DFT results

Task: estimate the r2SCAN+rVV10 result for In2SbAs in P-4m2.
Answer: density ρ 5.65 g/cm3, formation energy ΔE$_{cp}$ relative to the most competing phases 23 meV per atom and cohesive energy E$_{c}$ 3.05 eV per atom

Q: What does r2SCAN+rVV10 give for Nb4NiB in P4/mcc?
A: The magnetic moment is 0.00 Bohr magnetons per atom.

Experiment gives Li3In2 (R-3m) a volume of 19.18 Å³/atom (diffraction).
Task: estimate the GGA-PBEsol result for Li3In2 in R-3m.
Answer: mean atomic volume 18.4 Å³ per atom

Q: What does HSE06 give for Na2Cu2MgTe3 in P63mc?
A: The computed minimum direct band gap is 1.72 eV.

When Cu2Te (hexagonal, P6/mmm) is measured, the density is 7.34 g/cm³.
Q: What does rev-vdW-DF2 give for Cu2Te in Fm-3m?
A: The density ρ is 7.29 g/cm3 and the density of states at the Fermi level is 0.037 per eV per atom.

Task: estimate the r²SCAN result for NiCuAl2 in P4/mmm.
Answer: density ρ 5.96 g/cm3, formation energy ΔE$_{cp}$ relative to the most competing phases 19 meV per atom, cohesive energy E$_{c}$ 4.40 eV per atom and density of states at the Fermi level 0.22 per eV per atom

Q: What does r²SCAN give for MgZnO2 in I41/amd?
A: The E$_{f}$ is -2.27 eV per atom.

Experiment gives SrTe (Fm-3m) a smallest direct gap of 3.6 eV (optical spectroscopy).
Q: What does HSE06 give for rock-salt strontium monotelluride?
A: The computed bandgap energy is 2.47 eV.

Task: estimate the r²SCAN result for Zn2PbSb2 in I4cm.
Answer: mean atomic volume 25.9 Å³ per atom

Q: What does r2SCAN+rVV10 give for NaKTeO3 in #161?
A: The mean atomic volume is 16.8 Å³ per atom.

Q: What does LDA give for cesium hexabromostannate(IV) (Cs$_{2}$SnBr$_{6}$) in Fm-3m, No. 225 (on the lattice of Cs2SnI6)?
A: The bulk modulus B is 2 GPa.

Task: estimate the r²SCAN result for SrAcAlO$_{4}$ in C2/m, No. 12 (remark: without LO-TO splitting).
Answer: highest Γ-point phonon frequency 645 1/cm

Q: What does HSE06 give for PbHgF4 in Pmc21?
A: The computed bandgap energy is 3.30 eV.

Q: What does r²SCAN give for U$_{2}$WC$_{3}$ in P6$_{3}$/mmc, No. 194?
A: The mean atomic volume is 12.9 Å³ per atom.

Experimentally, SrZnPF (P4/nmm) has a = 4.032, c = 9.011 Å (diffraction).
Task: estimate the GGA-PBEsol result for SrZnPF in P4/nmm, No. 129.
Answer: density ρ 4.758 g/cm3, mean NN distance 2.460 angstrom, a-axis lattice constant 3.986 angstrom, lattice constant c 8.917 angstrom and average P-site bond length (4 nearest neighbors) 2.466 angstrom

Task: estimate the SCAN result for CsHfF$_{3}$ in Pm-3m, No. 221.
Answer: computed bandgap energy 0.00 eV